First-principles data

- ordered Mg₀.₅Zn₀.₅O [P3m1, trigonal]: PBEsol lowest optical phonon at the zone centre (negative if imaginary) 131.1 cm⁻¹, mean linear thermal expansion coefficient at 300 K 4.192 10⁻⁶/K, mean Grüneisen parameter at 300 K 0.616, heat capacity at constant pressure at 300 K 38.50 J/(mol K), entropy at 298.15 K 37.92 J/(mol K)
- TaW2Mo [Pmmm]: PET-OMAD-S (machine-learned potential) lowest optical phonon at the zone centre (negative if imaginary) 139.2 cm⁻¹, mean linear thermal expansion coefficient at 300 K 5.178 10⁻⁶/K, mean Grüneisen parameter at 300 K 1.641, heat capacity at constant pressure at 300 K 95.24 J/(mol K), entropy at 298.15 K 130.96 J/(mol K)
- ZnAl2Se4 [I-4]: PET-OMAD-S (machine-learned potential) lowest optical phonon at the zone centre (negative if imaginary) 79.40 cm⁻¹, mean linear thermal expansion coefficient at 300 K 9.440 10⁻⁶/K, mean Grüneisen parameter at 300 K 0.724, heat capacity at constant pressure at 300 K 160.79 J/(mol K), entropy at 298.15 K 230.72 J/(mol K)
- Heusler InNi₂Mg: PET-OMAD-S (machine-learned potential) lowest optical phonon at the zone centre (negative if imaginary) 132.8 cm⁻¹, mean linear thermal expansion coefficient at 300 K 15.79 10⁻⁶/K, mean Grüneisen parameter at 300 K 1.984, heat capacity at constant pressure at 300 K 96.00 J/(mol K), entropy at 298.15 K 131.68 J/(mol K)
- trigonal trimagnesium diantimonide (Mg3Sb2): PBEsol lowest optical phonon at the zone centre (negative if imaginary) 74.62 cm⁻¹, mean linear thermal expansion coefficient at 300 K 17.17 10⁻⁶/K, thermal expansion coefficient across the c axis at 300 K 16.47 10⁻⁶/K, thermal expansion coefficient along the c axis at 300 K 18.58 10⁻⁶/K, mean Grüneisen parameter at 300 K 1.533, heat capacity at constant pressure at 300 K 121.20 J/(mol K); vs measured: linear thermal expansion coefficient = 22.3 10⁻⁶/K (polycrystal, 300 to 773 K, dilatometry), linear thermal expansion coefficient = 18.8 10⁻⁶/K (trigonal, CaAl2Si2-type, in the basal plane, 299 to 770 K, multi-temperature synchrotron powder XRD), linear thermal expansion coefficient = 24.2 10⁻⁶/K (trigonal, CaAl2Si2-type, along c, 299 to 770 K, multi-temperature synchrotron powder XRD), heat capacity = 29.862 cal/(mol K) (α, 298 K)
- PdHfSi [F4̄3m, cubic]: PBEsol lowest optical phonon at the zone centre (negative if imaginary) 200.1 cm⁻¹, mean electronic relative permittivity 17.52, mean linear thermal expansion coefficient at 300 K 6.784 10⁻⁶/K, mean Grüneisen parameter at 300 K 1.538, heat capacity at constant pressure at 300 K 69.57 J/(mol K), entropy at 298.15 K 90.63 J/(mol K)
- L10 CuAu [P4/mmm, tetragonal], at a pressure of 3 GPa: PBEsol lowest optical phonon at the zone centre (negative if imaginary) 159.2 cm⁻¹, mean linear thermal expansion coefficient at 300 K 12.54 10⁻⁶/K, mean Grüneisen parameter at 300 K 2.440, heat capacity at constant pressure at 300 K 49.78 J/(mol K), entropy at 298.15 K 78.50 J/(mol K); vs measured: CuAu (phase not stated) at ambient pressure: heat capacity = 11.9 cal/(mol K) (298.15 K), standard entropy = 19.1 cal/(mol K) (298.15 K); CuAu (ordered, face-centred tetragonal, P4/mmm) at ambient pressure: linear thermal expansion coefficient = 13.3 10⁻⁶/K (293 K)
- 2H-AgInO2 [P63/mmc]: PET-OMAD-S (machine-learned potential) lowest optical phonon at the zone centre (negative if imaginary) 26.96 cm⁻¹, mean linear thermal expansion coefficient at 300 K 7.112 10⁻⁶/K, thermal expansion coefficient across the c axis at 300 K 10.19 10⁻⁶/K, thermal expansion coefficient along the c axis at 300 K 0.952 10⁻⁶/K, mean Grüneisen parameter at 300 K 1.050, heat capacity at constant pressure at 300 K 83.28 J/(mol K)
- ReSTe [F4̄3m, cubic]: PBEsol lowest optical phonon at the zone centre (negative if imaginary) 85.25 cm⁻¹, mean linear thermal expansion coefficient at 300 K 6.269 10⁻⁶/K, mean Grüneisen parameter at 300 K 0.866, heat capacity at constant pressure at 300 K 67.77 J/(mol K), entropy at 298.15 K 88.44 J/(mol K)
- Al₃NiRhRu [P4mm, tetragonal]: PET-OMAD-S (machine-learned potential) lowest optical phonon at the zone centre (negative if imaginary) 119.9 cm⁻¹, mean linear thermal expansion coefficient at 300 K 9.593 10⁻⁶/K, mean Grüneisen parameter at 300 K 1.810, heat capacity at constant pressure at 300 K 135.00 J/(mol K), entropy at 298.15 K 148.80 J/(mol K)
- hexagonal-diamond Ge [P63/mmc]: PET-OMAD-S (machine-learned potential) lowest optical phonon at the zone centre (negative if imaginary) 59.31 cm⁻¹, mean linear thermal expansion coefficient at 300 K 12.86 10⁻⁶/K, thermal expansion coefficient across the c axis at 300 K 16.44 10⁻⁶/K, thermal expansion coefficient along the c axis at 300 K 5.708 10⁻⁶/K, mean Grüneisen parameter at 300 K 1.377, heat capacity at constant pressure at 300 K 23.57 J/(mol K); vs measured: Ge (Fd-3m): linear thermal expansion coefficient = 5.8 10⁻⁶/K (p-type), Grüneisen parameter = 0.77 (298 K, heat capacity taken from Debye model, expansion and bulk modulus); Ge (diamond cubic, Fd-3m): linear thermal expansion coefficient = 6 10⁻⁶/K (300 K); Ge (diamond, Fd-3m): linear thermal expansion coefficient = 6 10⁻⁶/K (298 K), heat capacity = 22.5 J/(mol K) (300 K)
- Al₂CuAg [P6̄m2, hexagonal]: PBEsol lowest optical phonon at the zone centre (negative if imaginary) 72.63 cm⁻¹, mean linear thermal expansion coefficient at 300 K 18.07 10⁻⁶/K, thermal expansion coefficient across the c axis at 300 K 22.27 10⁻⁶/K, thermal expansion coefficient along the c axis at 300 K 9.672 10⁻⁶/K, mean Grüneisen parameter at 300 K 2.338, heat capacity at constant pressure at 300 K 97.20 J/(mol K)
- CdSnF6 [R-3]: PBEsol lowest optical phonon at the zone centre (negative if imaginary) 97.48 cm⁻¹, mean linear thermal expansion coefficient at 300 K 29.58 10⁻⁶/K, mean Grüneisen parameter at 300 K 0.440, heat capacity at constant pressure at 300 K 172.72 J/(mol K), entropy at 298.15 K 228.08 J/(mol K)
- GaPdLi₂ [F4̄3m, cubic]: PET-OMAD-S (machine-learned potential) lowest optical phonon at the zone centre (negative if imaginary) 158.0 cm⁻¹, mean linear thermal expansion coefficient at 300 K 19.20 10⁻⁶/K, mean Grüneisen parameter at 300 K 1.561, heat capacity at constant pressure at 300 K 90.20 J/(mol K), entropy at 298.15 K 112.68 J/(mol K)
- SrCu2Si2 [I4/mmm]: PBEsol lowest optical phonon at the zone centre (negative if imaginary) 91.39 cm⁻¹, mean linear thermal expansion coefficient at 300 K 13.47 10⁻⁶/K, mean Grüneisen parameter at 300 K 1.672, heat capacity at constant pressure at 300 K 118.40 J/(mol K), entropy at 298.15 K 154.45 J/(mol K)
- In₂NP [P3m1, trigonal]: PET-OMAD-S (machine-learned potential) lowest optical phonon at the zone centre (negative if imaginary) 63.03 cm⁻¹, mean linear thermal expansion coefficient at 300 K 4.914 10⁻⁶/K, thermal expansion coefficient across the c axis at 300 K 0.388 10⁻⁶/K, thermal expansion coefficient along the c axis at 300 K 13.97 10⁻⁶/K, mean Grüneisen parameter at 300 K 0.704, heat capacity at constant pressure at 300 K 86.48 J/(mol K)
- Li3AuO [Pm-3m]: PBEsol lowest optical phonon at the zone centre (negative if imaginary) 156.2 cm⁻¹, mean linear thermal expansion coefficient at 300 K 19.89 10⁻⁶/K, mean Grüneisen parameter at 300 K 1.196, heat capacity at constant pressure at 300 K 104.70 J/(mol K), entropy at 298.15 K 119.20 J/(mol K)
- BiCa₂ [I4/mmm, tetragonal]: PBEsol lowest optical phonon at the zone centre (negative if imaginary) 50.02 cm⁻¹, mean linear thermal expansion coefficient at 300 K 18.03 10⁻⁶/K, thermal expansion coefficient across the c axis at 300 K 20.00 10⁻⁶/K, thermal expansion coefficient along the c axis at 300 K 14.08 10⁻⁶/K, mean Grüneisen parameter at 300 K 1.447, heat capacity at constant pressure at 300 K 74.25 J/(mol K)
- Al₂PdLi [Fm3̄m, cubic]: PBEsol lowest optical phonon at the zone centre (negative if imaginary) 198.5 cm⁻¹, mean linear thermal expansion coefficient at 300 K 13.31 10⁻⁶/K, mean Grüneisen parameter at 300 K 1.747, heat capacity at constant pressure at 300 K 88.72 J/(mol K), entropy at 298.15 K 98.12 J/(mol K)
- pyrite-type osmium ditelluride (OsTe2): PET-OMAD-S (machine-learned potential) lowest optical phonon at the zone centre (negative if imaginary) 92.05 cm⁻¹, mean linear thermal expansion coefficient at 300 K 6.206 10⁻⁶/K, mean Grüneisen parameter at 300 K 1.376, heat capacity at constant pressure at 300 K 71.85 J/(mol K), entropy at 298.15 K 102.87 J/(mol K)
- PbMgLi₂ [Fm3̄m, cubic]: PET-OMAD-S (machine-learned potential) lowest optical phonon at the zone centre (negative if imaginary) 116.7 cm⁻¹, mean linear thermal expansion coefficient at 300 K 45.01 10⁻⁶/K, mean Grüneisen parameter at 300 K 1.983, heat capacity at constant pressure at 300 K 98.28 J/(mol K), entropy at 298.15 K 138.40 J/(mol K)
- ordered CdS₀.₅Te₀.₅ [P4̄m2, tetragonal]: PBEsol lowest optical phonon at the zone centre (negative if imaginary) 40.96 cm⁻¹, mean Grüneisen parameter at 300 K 0.475, heat capacity at constant pressure at 300 K 47.78 J/(mol K), entropy at 298.15 K 84.74 J/(mol K)
- epsilon-FeSi [P213]: PET-OMAD-S (machine-learned potential) lowest optical phonon at the zone centre (negative if imaginary) 198.7 cm⁻¹, mean linear thermal expansion coefficient at 300 K 7.883 10⁻⁶/K, mean Grüneisen parameter at 300 K 1.554, heat capacity at constant pressure at 300 K 42.40 J/(mol K), entropy at 298.15 K 39.68 J/(mol K); vs measured: linear thermal expansion coefficient = 13 10⁻⁶/K (298 K), heat capacity = 11.4 cal/(mol K) (298 K), standard entropy = 11 cal/(mol K) (298 K)
- L12 Al₃Lu: PBEsol lowest optical phonon at the zone centre (negative if imaginary) 188.8 cm⁻¹, mean linear thermal expansion coefficient at 300 K 13.31 10⁻⁶/K, mean Grüneisen parameter at 300 K 1.611, heat capacity at constant pressure at 300 K 93.60 J/(mol K), entropy at 298.15 K 111.12 J/(mol K)
- fcc scandium(II) hydride (ScH2): PET-OMAD-S (machine-learned potential) lowest optical phonon at the zone centre (negative if imaginary) 1046 cm⁻¹, mean linear thermal expansion coefficient at 300 K 7.183 10⁻⁶/K, mean Grüneisen parameter at 300 K 1.088, heat capacity at constant pressure at 300 K 30.27 J/(mol K), entropy at 298.15 K 28.023 J/(mol K)
- hcp hafnium metal (Hf) [P6₃/mmc, hexagonal]: PBEsol lowest optical phonon at the zone centre (negative if imaginary) 78.46 cm⁻¹, mean linear thermal expansion coefficient at 300 K 6.426 10⁻⁶/K, mean Grüneisen parameter at 300 K 1.150, heat capacity at constant pressure at 300 K 25.18 J/(mol K), entropy at 298.15 K 44.97 J/(mol K); vs measured: linear thermal expansion coefficient = 5.73 10⁻⁶/K (293 to 923 K), Grüneisen parameter = 1, heat capacity = 25 J/(mol K) (273 to 373 K, mean over 0-100 C), standard entropy = 44 J/(mol K) (298 K)
- α-copper(I) gallium oxide (CuGaO2), at a pressure of 15 GPa: PET-OMAD-S (machine-learned potential) lowest optical phonon at the zone centre (negative if imaginary) 111.5 cm⁻¹, mean linear thermal expansion coefficient at 300 K 4.579 10⁻⁶/K, thermal expansion coefficient across the c axis at 300 K 7.670 10⁻⁶/K, thermal expansion coefficient along the c axis at 300 K -1.602 10⁻⁶/K, mean Grüneisen parameter at 300 K 0.971, heat capacity at constant pressure at 300 K 74.60 J/(mol K)
- GaIn2P3 [P3m1]: PET-OMAD-S (machine-learned potential) lowest optical phonon at the zone centre (negative if imaginary) 49.21 cm⁻¹, mean linear thermal expansion coefficient at 300 K 3.698 10⁻⁶/K, thermal expansion coefficient across the c axis at 300 K 2.593 10⁻⁶/K, thermal expansion coefficient along the c axis at 300 K 5.909 10⁻⁶/K, mean Grüneisen parameter at 300 K 0.482, heat capacity at constant pressure at 300 K 134.94 J/(mol K)
- half-Heusler MgNiSb [F-43m]: LDA lowest optical phonon at the zone centre (negative if imaginary) 184.2 cm⁻¹, mean linear thermal expansion coefficient at 300 K 12.51 10⁻⁶/K, mean Grüneisen parameter at 300 K 1.702, heat capacity at constant pressure at 300 K 71.97 J/(mol K), entropy at 298.15 K 93.18 J/(mol K)